| Formula | Space group | System | Functional | Volume [Å³/atom] | experimental value |
|---|---|---|---|---|---|
| KSbF6 | Cmcm | - | PBE | 27.5 | - |
| Ga3P2As | I-4m2 | - | PET-OMAD-S (machine-learned potential) | 20.9 | - |
| Br4NbOTl | C2, No. 5 | - | r2SCAN+rVV10 | 27.0 | - |
| ZnSiN2 (zinc silicon nitride) | P3m1, No. 156 | pressurized to 4.5 GPa | PET-OMAD-S+D3(BJ) (machine-learned potential) | 10.0 | - |
| HNbS2 | P63/mmc, No. 194 | - | r2SCAN+D4 | 15.4 | - |
| AgSb3SnTe3 | R3m, No. 160 | - | r2SCAN+rVV10 | 28.9 | - |
| HgH2 (mercury(II) hydride) | P42/mnm, No. 136 | - | LDA | 13.4 | - |
| hexagonal titanium diboride | - | ε_biax = -1.5% in the (0001) plane | r2SCAN | 8.3 | unstrained TiB2 (P6/mmm): volume = 8.55 Å³/atom (diffraction) |
| ZrPd3Zn2H | P4/mmm | - | r2SCAN | 13.4 | - |
| Zr2MoWN4 | P-6m2 | 1 + 1 superlattice | PBE | 12.9 | - |
| BaBi2O4 | P21/m | - | r2SCAN | 19.2 | - |
| Br9Cs2Rb7 | Amm2, No. 38 | - | r2SCAN | 47.7 | - |
| LiRbS2Zn | I-4m2, No. 119 | - | HSEsol | 21.0 | - |
| zinc-blende ZnS | - | pressurized to 7.5 GPa | PBEsol | 17.8 | ZnS (F-43m) at ambient pressure: volume = 20.51 Å³/atom (diffraction) |
| AlBMgO4 | I-4, No. 82 | - | r2SCAN | 10.1 | AlBMgO4 (Pnma): volume = 8.66 Å³/atom (diffraction) |
| AsCa3N | Pnma, No. 62 | - | r2SCAN | 21.3 | volume = 21.45 Å³/atom (diffraction) |
| Al2BaSe6Te | P1, No. 1 | - | PBE | 31.6 | - |
| Ni3PdSi4 | Pm, No. 6 | ε_biax = -1.5% in the (001) plane | PBEsol | 12.3 | - |
| P2Rb4S6 | C2/m, No. 12 | - | r2SCAN | 32.9 | - |
| Ba2PdO2F2 | I4/mmm | - | r2SCAN | 17.3 | volume = 17.19 Å³/atom (diffraction) |
| Ca2F5OY | Imm2, No. 44 | - | PBEsol | 13.2 | - |
| B2 AlIr | - | ε_biax = -0.5% in the (001) plane | r2SCAN | 13.3 | - |
| TaP (tantalum phosphide) | P-6m2, No. 187 | - | LDA | 15.3 | - |
| CdS2O7 (cadmium disulfate) | Pa-3, No. 205 | nonmagnetic calculation | r2SCAN | 15.9 | - |
| AgAsS2 | Cc | - | PBE | 21.8 | AgAsS2 (R-3): volume = 21.44 Å³/atom (diffraction) |
| L10 CdPd | - | - | r2SCAN | 16.9 | volume = 16.64 Å³/atom (diffraction) |
| CPV2 MAX phase | P63/mmc, No. 194 | - | PBE | 11.1 | - |
| Li3Zn2SbO6 | C2/m | - | r2SCAN | 9.6 | - |
| BeS2Zn | R3m, No. 160 | - | PET-OMAD-S (machine-learned potential) | 16.7 | - |
| AgCuI2 | P-4m2, No. 115 | - | r2SCAN+D4 | 30.6 | - |
| B4VY | Cmmm, No. 65 | - | r2SCAN | 10.0 | - |
| MnNbO6Pb2 | P1, No. 1 | - | r2SCAN+U+rVV10 | 12.7 | - |